Calculated properties

PET-OMat-S (machine-learned potential) run on Hf8AlGa3N4 (R-3m) finished: average volume per atom = 15.7 A^3/atom
r2SCAN run on TiMoAs (P-62m, #189) finished: N(E_F) = 0.35 per eV per atom
HSE06 run on SmLuO3 (Pnma, #62) (remark: 4f levels left out) finished: calculated band gap = 6.15 eV
HSE06 run on Ag finished: calculated band gap = 0.00 eV; vs experiment: band gap = 0 eV (a metal, no gap)